First-principles data

Formula, Symmetry, System, Theory, Remark, Result, observed
TaPtAs2Br2, #6, "2D sheet, layer number N = 1", PBE+D3(BJ), -, cleavage energy 0.44 J/m², -
BaAg2S2, #164, -, HSE06, -, calculated band gap 1.97 eV, -
Rb2CrP2, #12, -, r2SCAN+rVV10, -, density 3.25 g/cm³; energy above competing phases 25 meV/atom; cohesive energy 2.97 eV/atom, -
In2AlP3, #119, -, PBEsol, -, electron effective mass 0.11 electron masses, -
YPtSb, F-43m, -, PBEsol, -, longitudinal speed of sound in a polycrystal 4.332 km/s; transverse speed of sound in a polycrystal 2.346 km/s; elastic Debye temperature 273.3 K, "longitudinal speed of sound = 4.409 km/s (polycrystal, 92.4% dense, ultrasonic pulse echo), transverse speed of sound = 2.512 km/s (polycrystal, 92.4% dense, ultrasonic pulse echo), Debye temperature = 283 K (polycrystal, 92.4% dense, from elastic constants, from ultrasonic pulse-echo speeds of sound)"
K4HfSe4, I-42m, -, HSE06, -, volume 49.5 Å³ per atom, -
Ag2Sn, #63, -, r2SCAN, -, formation energy 0.08 eV per atom, -
In8P5As3, #6, -, PBEsol, doubtful: it includes the strain energy of another functional's geometry, formation energy -0.19 eV per atom, -
ScCo, #221, -, r2SCAN, -, calculated band gap 0.00 eV, "band gap = 0 eV (CsCl type, a metal, no gap)"
BaTeO3, #11, -, r2SCAN, -, "hole mass in the heaviest direction 10.77 mₑ; holes' distance to the next band at their edge 0.04 eV; electrons' least distance to the next band, among the states near their edge 1.00 eV; holes' least distance to the next band, among the states near their edge 0.00 eV; distance from the electrons' edge to the other spin's 0.00 eV; distance from the holes' edge to the other spin's 0.00 eV", -
MgFeO2, C2/c, -, r2SCAN+U, -, calculated least direct gap 2.57 eV, -
Cd2CSe2Br4, P2/m, -, HSE06, -, calculated band gap 2.27 eV, -
Tl3PbInTe3, #42, -, r2SCAN+rVV10, -, density 8.55 g/cm³; energy above competing phases 16 meV/atom; cohesive energy 2.91 eV/atom, -
Mn3Fe2GeO8, R3m, -, r2SCAN+U, -, magnetic moment 1.07 μB per atom, -
"GaAs grown in a hydrogen ambient (10^−1 bar, 600 °C, anion share 0.2) with Zn at a doping level of 10^16.4 cm⁻³ and given a post-growth anneal at 400 °C", -, -, r2SCAN, -, log10 of the holes per cm³ 16.40; supersaturation -1.05 eV, -
Sr2NiFeO6, P4/mmm, -, r2SCAN, -, largest atomic moment 2.81 μB; magnetisation 0.46 T; size of the spin polarisation at Fermi level 41 %; lead of parallel spins over the best other order 65 meV per magnetic atom, "SrFe0.5Ni0.5O3 (alloy, Pm-3m): saturation moment per atom = 0.36 μB (5 K, SQUID magnetometry)"
KV4O8, #12, -, r2SCAN+U, -, calculated least direct gap 0.52 eV, -
NaLaS4, C2, -, r2SCAN, -, formation energy -1.39 eV per atom, -
SnPtS2Se2, #6, "2D sheet, layer number N = 1", r2SCAN+rVV10, -, cleavage energy 0.32 J/m², -
PdSiBr7, #2, -, r2SCAN+rVV10, -, formation energy -0.60 eV per atom, -
Mg4O3(CN2), R-3m, -, HSE06, -, calculated band gap 5.04 eV, -
SnBr2, #12, -, r2SCAN+rVV10, -, volume 31.2 Å³ per atom, -
SrHg2O2, #12, -, r2SCAN+rVV10, -, density 8.23 g/cm³; cohesive energy 3.29 eV/atom, -
IrCuGa2, #123, keeping the IrCuAl2 lattice, r2SCAN+SOC, -, calculated band gap 0.00 eV, -
Sc5Pt9Si7, #174, "wavelength: 633, thickness: 10", r2SCAN, -, yellowness b* 2; chroma C* 2; share of sunlight that a flat surface absorbs 50 %; transmittance of daylight through a film 10 nm thick 20 %; width of the hyperbolic range of photon energy 0.00 eV; contrast of the reflectance between polarisations at 633 nm 2 points, -
Cr5Se7Cl, #160, -, r2SCAN, -, magnetic moment 1.15 μB per atom, -
LiIr3, #44, -, r2SCAN, -, density 17.83 g/cm³; states at Fermi level 0.64 per eV per atom, -
Ga3As2Sb, I-4m2, -, PBE, -, calculated band gap 0.00 eV, -
full-Heusler Co2FeGa, -, -, r2SCAN, -, volume 11.4 Å³ per atom, volume = 11.80 Å³/atom (diffraction)
BiSbSeTe2, Pm, "sheet, 2 layers", PBE+D3(BJ), -, cleavage energy 0.48 J/m², -
ZrNbN, P3m1, on the lattice of ZrWN, PBE, -, density of states within about 0.2 eV of the Fermi level 0.384 states/eV per atom; mean Fermi velocity 3.508 10⁵ m/s, -
LiBO2, #36, -, HSE06, -, volume 6.9 Å³ per atom, LiBO2 (P21/c): volume = 9.26 Å³/atom (diffraction)